Simulation summary

Formula	Space group	System	Functional	Result	experiment
Pb4S2SeTe	Pm	-	optB88-vdW	lowest optical phonon at the zone centre (negative if imaginary) 22.22 cm⁻¹	-
AlZrC2	R-3m	-	GGA-PBEsol	lowest optical phonon at the zone centre (negative if imaginary) 191.3 cm⁻¹; resistivity from phonons at 300 K (in the basal plane) 18.15 μΩ cm; resistivity from phonons at 300 K (along c) 22.40 μΩ cm; electron-phonon coupling constant λ 0.628; electrons' mean free path at 300 K 4.614 nm	-
intermetallic TiTaCo6	P-6m2	-	GGA-PBEsol	lowest optical phonon at the zone centre (negative if imaginary) 124.1 cm⁻¹; resistivity from phonons at 300 K (in the basal plane) 19.55 μΩ cm; resistivity from phonons at 300 K (along c) 17.69 μΩ cm; electron-phonon coupling constant λ 0.294; electrons' mean free path at 300 K 5.350 nm	-
NiSi3P4	I-42m	-3% biaxial strain in the (001) plane	GGA-PBEsol	lowest optical phonon at the zone centre (negative if imaginary) 125.5 cm⁻¹; mean lattice thermal conductivity at 300 K 32.20 W/(m K); lattice thermal conductivity across the c axis at 300 K 31.98 W/(m K); lattice thermal conductivity along the c axis at 300 K 32.63 W/(m K); mean lattice thermal conductivity at 300 K with a single isotope of each element 33.14 W/(m K)	unstrained NiSi3P4 (I-42m): thermal conductivity 10 W/(m K) (polycrystal, 300 K, PPMS thermal transport option)
LuVSe4	I41/amd	-	PET-OMAD-S+D3(BJ) (machine-learned potential)	lowest optical phonon at the zone centre (negative if imaginary) -37.30 cm⁻¹	-
zinc-blende ZnS	F-43m	+2.4% biaxial strain in the (001) plane	GGA-PBEsol	lowest optical phonon at the zone centre (negative if imaginary) 267.5 cm⁻¹	-
YPb2BiO6 (yttrium lead bismuth oxide)	Fm-3m	-	SevenNet-l3i5 (machine-learned potential)	lowest optical phonon at the zone centre (negative if imaginary) -206.7 cm⁻¹	-
gamma-TiH	P42/mmc	+2.4% biaxial strain in the (001) plane, other dimensions held	GGA-PBEsol	lowest optical phonon at the zone centre (negative if imaginary) 187.7 cm⁻¹	-
NaNCO	R3m	at 4 GPa	GGA-PBEsol	lowest optical phonon at the zone centre (negative if imaginary) 147.7 cm⁻¹	-
intermetallic Zr2Ag	I4/mmm	+0.75% biaxial strain in the (001) plane	GGA-PBEsol	lowest optical phonon at the zone centre (negative if imaginary) 119.9 cm⁻¹; resistivity from phonons at 300 K (in the basal plane) 29.04 μΩ cm; resistivity from phonons at 300 K (along c) 22.11 μΩ cm; electron-phonon coupling constant λ 0.380; electrons' mean free path at 300 K 6.564 nm	-
TaC (tantalum carbide)	F-43m	+6.75% shear strain between [001] and [110]	GGA-PBEsol	lowest optical phonon at the zone centre (negative if imaginary) 627.4 cm⁻¹	-
BaSrZr2O6 (barium strontium zirconium oxide)	I-42m	-	rigid-ion Morse (force field)	lowest optical phonon at the zone centre (negative if imaginary) 28.70 cm⁻¹	-